Crystal; Space group; System; Theory; Remark; Result; observed
TmPtSn; P-62m; -; DFT (r2SCAN); -; "L* (CIELAB colour) 76; CIELAB a* 1; CIELAB b* 8; chroma in the CIE L*a*b* colour space 8"; -
amorphous InGaZnO4; -; Ge on Ga's site, mean over sites; DFT (r2SCAN); "the same calculation in HSE06 failed its lab check; a learned potential made the glass; only 2 of 6 sites gave a value"; (1+/1−) CTL above the VBM 2.40 eV; -
Ba7RuBi2; Cmc21; -; r2SCAN+rVV10; the magnetic order is undecided; total magnetic moment per atom 0.2 μB per atom; -
AlBNP; Pmm2; -; DFT (r2SCAN); without LO-TO splitting; highest phonon wavenumber at q = 0 (without LO–TO splitting) 799 cm⁻¹; -
Sc2Cu3Ag; P4mm; -; DFT (r2SCAN); -; "number of electrons in occupied 3d states per Sc atom 2.0; occupied Sc 3d band centre relative to EF -2.04 eV; number of electrons in occupied 3d states per Cu atom 9.7; occupied Cu 3d band centre relative to EF -3.19 eV; number of electrons in occupied 4d states per Ag atom 9.7; occupied Ag 4d band centre relative to EF -5.46 eV"; -
RbLaS2(0001) [R-3m]/MoTe2(0001) [P6_3/mmc] interface, fit 2; -; -; r2SCAN+rVV10; -; "work of separation 0.212 J/m^2; smallest cross-interface atomic separation 3.64 angstrom; interfacial dipole shift -2.12 eV"; -
Ba3SnS5; I4/mcm; -; r2SCAN+rVV10; -; "Vzz(Sn) -3.54 ×10²¹ V/m²; quadrupole asymmetry parameter for tin 0.00"; -
wurtzite magnesium telluride; P6_3mc; ε = -3% along [11-20], all other strain components zero; hybrid DFT (HSE06); -; lowest ω_opt(Γ) (< 0 if imaginary) 37.68 cm⁻¹; -
SrInGa3; Cmcm; -; DFT (r2SCAN); -; E_f -0.4 eV per atom; -
NaV2O5; P2_1/m; -; DFT-PBEsol; -; volume 16 Å3/atom; NaV2O5 (Pmmn): volume 12.25 Å³/atom (295 K, diffraction)
LaAl2Ge2; P-3m1; neutral V_La, La-rich conditions; DFT (r2SCAN); -; defect formation energy (no ionic relaxation) 2.93 eV; -
delta-Ho2Si2O7; Pnma; T = 600 K; DFT (r2SCAN); -; "a-axis lattice thermal conductivity of a single 100 nm grain 1.9 W/mK; lattice contribution to the thermal conductivity along b within one grain of size 100 nm 2.5 W/mK; single-grain lattice thermal conductivity κl (c axis, 100 nm grain) 2.3 W/mK"; -
Tl6CoCl8; R-3m; -; r2SCAN+U+rVV10; -; "number of electrons in occupied 6s states per Tl atom 1.9; centroid of the occupied Tl 6s PDOS (E_VBM = 0) -3.56 eV; number of electrons in occupied 6p states per Tl atom 0.8; number of electrons in occupied 3d states per Co atom 7.2; centroid of the occupied Co 3d PDOS (E_VBM = 0) -3.61 eV; number of electrons in occupied 3p states per Cl atom 5.5"; -
ZrGe2O6(11-1) slab; C2/c; O termination above Ge; DFT (r2SCAN); -; "energy of filled surface states above the top of the valence band 0.64 eV; scalar surface stress ½ Tr f (positive if tensile) 0.0 N/m"; -
27R-SiC; R3m; As on Si's site, site 3a at 0 0 0.3; hybrid DFT (HSE06); -; "(1+/0) CTL above the VBM 2.86 eV; (1+/0) CTL below the CBM 0.06 eV"; SiC (4H, P63mc): defect level below the conduction band 67 meV (for As, donor, hexagonal site, Hall effect), defect level below the conduction band 127 meV (for As, donor, cubic site)
Ga2Al; P4/mmm; -; DFT (r2SCAN); -; "mean Bader charge on gallium atoms -0.42 e; mean Bader charge on aluminum atoms 0.85 e"; -
beryllium nitride; Ia-3; -; DFT (r2SCAN); -; "mean Bader charge on beryllium atoms 1.72 e; mean Bader charge on nitrogen atoms -2.59 e"; -
Ca2In8Al; P4/mmm; -; DFT (r2SCAN); -; "reflectivity at 450 nm 77 %; reflectivity at 550 nm 77 %; reflectivity at 633 nm 79 %; reflectivity at 650 nm 80 %"; -
CuScS2; P3m1; -; r2SCANh; -; total magnetic moment per atom 0.0 μB per atom; -
benitoite-type BaSi4O9; -; Rh_Si (4-fold site), substitution level 1/8; hybrid DFT (HSE06); -; "a-axis length 6.480 angstrom; unit cell dimension c 9.445 angstrom; average distance from the impurity site to the 4 nearest atoms 1.905 angstrom; per-atom volume change ΔV/V0 2.057 %"; -
As2Te2Se; R-3m; mobile holes (h⁺); HSE06 + SOC; -; "thermoelectric power (TEP) at 900 K with doping of 1e+19 per cubic centimetre 460 μV/K; thermoelectric power (TEP) at 900 K with doping of 1e+20 per cubic centimetre 309 μV/K; thermoelectric power (TEP) at 900 K with doping of 1e+21 per cubic centimetre 138 μV/K"; -
Ag2Ga2GeO6; C2/m; -; r2SCAN + SOC; -; "Seebeck coefficient along the maximum-conductivity direction at zero doping and T = 900 K -713 μV/K; intrinsic thermopower along the second most conductive direction at 900 K -446 μV/K; thermopower S at 900 K (undoped, direction of third-highest electrical conductivity) -414 μV/K"; -
Ag(100) [Fm-3m]/ThCu2P2(0001) [P-3m1] Schottky contact; -; -; r2SCAN+rVV10 with HSE06 band edges; this method failed a lab check: a barrier's change between two metals on one substrate; "n-SBH -0.05 eV; p-SBH 0.40 eV"; -
Fe8Co2Ga; C2/m; -; DFT-PBEsol; -; "average current spin polarisation with electron–phonon scattering alone 87 %; maximum current spin polarization in any direction (electron–phonon scattering only) 90 %; magnitude of the mean spin polarization P of the phonon-limited conductivity 87 %; intrinsic (phonon-limited) resistivity along the easy transport direction at 300 K 11.52 μΩ·cm"; -